Computed values

Crystal & Space group & System & Method & Remark & Result & experimental value \\
\hline
intermetallic Zr₆Co₅Ir & #65 & - & r²SCAN + spin-orbit coupling & - & magnetocrystalline anisotropy constant 0.29 MJ/m³; magnetocrystalline anisotropy (MCA) 0.074 meV per magnetic atom; anisotropy field B_a 2.2 T; κ (magnetic hardness) 1.79; BH_max limit 23 kJ/m³; μ₀M_spin 0.34 T & - \\
HfCo4Ge6 & I-42m & - & r2SCAN & - & total DOS at the Fermi energy calculated with SOC 0.51 per eV per atom & - \\
lanthanum yttrium indium telluride La₂YIn₃Te₆ & #12 & - & r²SCAN+rVV10 & - & K_0 31 GPa & - \\
Cd₅F₂H₇MnO₁₁ & #156 & - & HSE06 & - & theoretical E_g (direct) 2.95 eV; theoretical E_g (with SOC) 2.85 eV & - \\
barium lead oxide Ba₄PbO₅ & #79 & - & r2SCAN & - & ab-plane effective electron mass 0.89 m_0; m_e* along c 0.52 m_0 & - \\
AlGa₃N₃P & #6 & As substitutional on N (AsN) (site 1 of 3), substitution level 1/12 & HSE06 & - & theoretical largest gap near E_F 0.659 eV; theoretical ε(lowest unoccupied) − ε(highest occupied) 0.659 eV & - \\
silicon hexaboride & #166 & - & r2SCAN & - & rigidity modulus 89 GPa; E-modulus 222 GPa & SiB6 (orthorhombic, Pnnm): Young's modulus 330 GPa \\
sodium magnesium rhodium oxide Na₃Mg₂RhO₆ & #12 & - & r2SCAN & - & average Na Bader charge 0.86 e; average Mg Bader charge 1.74 e; average Rh Bader charge 1.76 e; average O Bader charge -1.31 e & - \\
film of cubic CdTe(110) on cubic K₂PdCl₆(110) & - & - & r²SCAN+rVV10 & - & ideal work of separation (W_sep) 0.23 J m⁻²; minimum atom–atom distance between film and substrate 2.73 angstrom; interface dipole (ID) -0.73 eV & - \\
ordered TiPtSn₀.₅Ge₀.₅ & #6 & - & r2SCAN & - & electron effective mass 0.78 m_0 & - \\
intermetallic Na₃Sr₂YbBi₃ & #38 & - & r²SCAN+rVV10 & - & Sr 4d PDOS at E_F (states/eV/Sr atom) 0.011; Yb 5d PDOS at E_F (states/eV/Yb atom) 0.011; Yb 4f PDOS at E_F (states/eV/Yb atom) 0.72; Bi 6s PDOS at E_F (states/eV/Bi atom) 0.003; Bi 6p PDOS at E_F (states/eV/Bi atom) 0.004 & - \\
alpha-VTeO4 & P21/c & - & r²SCAN+U+rVV10 & - & occupation n_3d per V atom 3.0; normalized first moment of the occupied V 3d projected density of states about the VBM -3.43 eV; occupation n_5s per Te atom 1.4; normalized first moment of the occupied Te 5s projected density of states about the VBM -9.43 eV; occupation n_5p per Te atom 1.8; normalized first moment of the occupied Te 5p projected density of states about the VBM -5.59 eV & - \\
intermetallic Ta₃Mo₂ & #166 & Ti substitutional on Ta (TiTa) (next to 7 Mo and 7 Ta), substitution level 1/21 & r2SCAN & - & a-axis length 4.529 angstrom; unit-cell parameter c 14.26 angstrom; ⟨d⟩ from the doped site to its 14 NNs 2.984 angstrom; lattice volume change on a per-atom basis -0.224 % & - \\
PdCu4Sb & F-43m & - & MACE-MPA-0 (machine-learned potential) & without LO-TO splitting & highest Γ-point phonon frequency 284 1/cm & - \\
BaY2Te4 & Pnma & - & r²SCAN+rVV10 & - & C11 71.6 GPa; C12 25.6 GPa; C13 28.4 GPa; C22 75.4 GPa; C23 32.8 GPa; C33 76.7 GPa & - \\
intermetallic YZr₂Ir₃ & #123 & - & r2SCAN & - & reflectance at 450 nm 40 %; reflectance at 550 nm 47 %; reflectance at 633 nm 52 %; reflectance at 650 nm 52 % & - \\
intermetallic Au₂PdSn & #119 & - & r2SCAN & - & occupation n_5p per Sn atom 2.7; DOS-weighted average of E − E_F over occupied Sn 5p states -4.28 eV & - \\
Rb2KSbF6 & R3 & - & r²SCAN shifted to the HSE06 gap & - & optical absorption edge at 1 μm⁻¹ (direct transitions only) 5.92 eV; theoretical energy difference ΔE (absorption onset minus band gap) 0.02 eV; optical absorption edge at 10 μm⁻¹ (direct transitions only) 5.95 eV; optical absorption coefficient for vertical transitions at a wavelength of 589 nm 0.00 per μm; photovoltaic efficiency limit of a 0.5 μm film from direct optical transitions 0.0 % & - \\
barium bismuth aluminum sulfide Ba₂BiAlS₅ & #62 & (0 1 1)-oriented surface, terminated by BaS over BiS₂ & r²SCAN+rVV10 & - & surface formation energy 0.42 J m⁻² & - \\
magnesium metatitanate & #63 & with the lattice vectors of MgSiO₃ & rigid-ion Morse (force field) & - & lowest zone-center optical phonon frequency (negative if imaginary) 134.9 1/cm & - \\
beryllium zinc phosphide BeZnP₂ & #63 & - & HSE06 & - & theoretical E_g 0.00 eV & - \\
sodium hydrogen selenide & #99 & - & N12 & doubtful & reciprocal of the direction-averaged inverse hole effective mass 1.231 m_0 & - \\
intermetallic YGa₂ & #191 & - & r2SCAN & - & resistivity ρ at 300 K 27.7 μΩ-cm & YGa2 (P6/mmm): resistivity 48 μΩ cm (film, 295 K, four-probe) \\
(1 0 1)-oriented intermetallic Pt₂ZnAl surface & #123 & terminated by a half layer of Zn over Pt & r2SCAN & - & surface formation energy 1.50 J m⁻² & - \\
ordered Cd₀.₄Zn₀.₆Se₀.₆Te₀.₄ & #160 & +0.5% biaxial strain parallel to (112̄0) & r2SCAN & - & theoretical E_g 0.45 eV & - \\
intermetallic AuSn₃ & #139 & - & r2SCAN & - & closest Au–Sn contact distance 2.70 angstrom & - \\
DyAlO3 & Pnma & at 600 K & r2SCAN & - & 3rd-order/2nd-order force ratio in percent for thermal displacements with classical statistics 17; four-phonon scattering as a percentage of all scattering of heat-carrying phonons 9; Wigner coherence term as a percentage of total κ_L 16 & - \\
Ni3Al2Bi & P-6m2 & - & LDA & - & theoretical E_g 0.00 eV & - \\
intermetallic MgAg₉Zn₂ & #123 & - & r2SCAN & - & N(E_F) 0.28 per eV per atom & - \\
rubidium lithium barium chloride Rb₂LiBaCl₅ & #36 & - & r²SCAN+rVV10 & - & distance to the convex hull 13 meV atom⁻¹; cohesive energy E_c 3.83 eV per atom; theoretical density 3.31 g/cc & - \\
(0 0 1)-oriented GePZr₄ surface & #124 & terminated by 4 Zr over GeP and, on the other side, terminated by GeP over 4 Zr & r2SCAN & - & average surface energy of the two slab faces 1.93 J m⁻²; directionally averaged mean tensile surface stress f 0.9 N/m & - \\
cubic barium tin oxide & - & small electron polaron & r2SCAN & no self-trapped carrier was found & trapping energy 0.00 eV & - \\